compound & space group & system & theory & remark & result & lab value \\
\hline
Ge3Si3N8 & Cc & Bi substituting for Ge (site 3 of 3), 1 in 6 & r2SCAN & doubtful: it includes the strain energy of another functional's geometry & ΔE_sub 5.05 eV & - \\
Ba3ZnO4 & #160 & - & r2SCAN, of the electrons alone, at long wavelengths & - & index of refraction (n) 1.938; optical anisotropy Δn 0.049 & - \\
RuSi2 & Fm-3m & on the lattice of CoSi2 & PET-OMat-S (machine-learned potential) & - & min. optical phonon freq. at Γ (imag. as negative) 385.3 1/cm & - \\
SrPtGe & #198 & - & linear response in PBEsol & - & electron-phonon coupling constant λ 0.20 & - \\
LiSnN & P63mc & - & r2SCAN, averaged at 300 K & - & average hole effective mass 1.02 m_0 & - \\
CoRuF6 & P312 & - & PBE & - & ΔEf -1.67 eV per atom & - \\
ZrTiC & #160 & - & WC & - & N(E) within ~0.2 eV of EF 0.564 states/eV per atom; Fermi-surface average of vF 3.138 10⁵ m/s & - \\
ScNiGa2 & #63 & - & PBE & - & volume 15.7 Å3/atom & volume = 15.59 Å³/atom (diffraction) \\
AlGaNAs & #25 & - & PBEsol & - & N(E) within ~0.2 eV of EF 0.164 states/eV per atom; Fermi-surface average of vF 4.597 10⁵ m/s; direction-averaged ρλ 33.87 10⁻¹⁶ Ω m² & - \\
cubic niobium carbide & - & -0.8% biaxial strain in the (111) plane & PET-OMat-S (machine-learned potential) & without LO-TO splitting & ω_max(Γ) 494 1/cm & unstrained NbC (Fm-3m): zone-centre TO phonon = 17 THz (zone-centre optical mode, TO and LO not distinguished) \\
CoTcF6 & #148 & - & r2SCAN+U & - & volume 13.1 Å3/atom & - \\
BaSr4Au2O8 & #139 & - & r2SCAN & - & mass density 7.16 g/cm3; formation energy with respect to competing phases -7 meV atom⁻¹; energy of cohesion 4.78 eV per atom & - \\
hafnium disulfide & - & nanosheet & LDA & - & CBM depth below vacuum 5.39 eV & - \\
Ba2Ag2BeS4 & Fddd & - & r2SCAN+rVV10 & - & mass density 5.06 g/cm3; formation energy with respect to competing phases 70 meV atom⁻¹; energy of cohesion 4.34 eV per atom & - \\
In2CrS4 & #141 & double counting: fixed, kelvin: 600 & PBEsol+DMFT at 600 K with a fixed double counting & - & magnetic-ion contribution to the states at the poorer edge of the DMFT gap (0 if there is no gap or a wide band sets it) 0.0 % & - \\
CoPdF4 & #109 & - & r2SCAN+U & - & mass density 5.19 g/cm3; formation energy with respect to competing phases 16 meV atom⁻¹ & - \\
rhombohedral BiAlO3 & R3c & - & r2SCAN & - & mass density 8.47 g/cm3; formation energy with respect to competing phases 53 meV atom⁻¹; energy of cohesion 5.14 eV per atom & density = 8.201 g/cm³ (perovskite, from unit-cell volume) \\
rhombohedral germanium telluride & - & - & PBEsol & - & orientationally averaged effective hole mass (harmonic average) 0.123 m_0; Voigt–Reuss–Hill shear modulus 33.27 GPa; Hill-averaged Young's modulus 79.73 GPa; c11 106.3 GPa; c12 18.60 GPa & hole mass = 0.3 m_e (2e+20 carriers per cm³, density-of-states), shear modulus = 23.4 GPa (ultrasonic pulse-echo time of flight), Young's modulus = 50.9 GPa (resonant ultrasound spectroscopy at room temperature) \\
sodium ozonide & #44 & - & HSE06 & - & ΔEf -0.51 eV per atom & - \\
CuPd3 & Pm-3m & - & PET-OMAD-S (machine-learned potential) & - & bulk modulus B0 180 GPa & - \\
TiWAlC & #186 & - & r2SCAN & without LO-TO splitting & ω_max(Γ) 685 1/cm & - \\
LaNi2B2 & #139 & - & PBE & - & net magnetization 0.00 μB per atom & - \\
IrTe & #194 & compare: mixture & RPBE against the same mixture & - & ΔE_RPBE vs. competing-phase mixture 313 meV atom⁻¹ & - \\
CaLa3AlSi5 & #38 & - & r2SCAN & - & maximum local magnetic moment 0.08 Bohr magnetons; saturation magnetisation μ_0M_s 0.02 T; magnitude of the spin polarization at the Fermi level 1 %; ferromagnetic stabilization energy relative to the lowest competing magnetic order 15 meV per magnetic atom & - \\
β-Ga2O3 & C2/m & - & PBEsol & - & volume 10.6 Å3/atom & volume = 10.44 Å³/atom (273 K, diffraction) \\
Ba2Pt3O8 & #12 & compare: mixture & PBEsol & - & volume V from the PBE functional revised for solids (PBEsol) 15.11 Å3/atom; E_form at the PBEsol level -1.357 eV per atom & - \\
TcOCl2·2H2O & #12 & - & r2SCAN+rVV10 & - & ΔEf -1.13 eV per atom & - \\
BaAg2SiS4 & #23 & - & HSE06 & - & computed minimum direct band gap 2.28 eV & BaAg2SiS4 (I-42m): smallest direct gap = 2.7 eV (powder, diffuse reflectance) \\
TaNbFe4In2 & #166 & - & MACE-MPA-0 (machine-learned potential) & - & c44 68.71 GPa & - \\
BaCo4Ge4 & I4/m & no spin & r2SCAN & - & ΔEf -0.13 eV per atom & - \\
KMnWF6 & #146 & - & r2SCAN+U & - & net magnetization 0.22 μB per atom & - \\
CsBrF2 & #166 & - & r2SCAN+rVV10 & - & volume 22.6 Å3/atom & - \\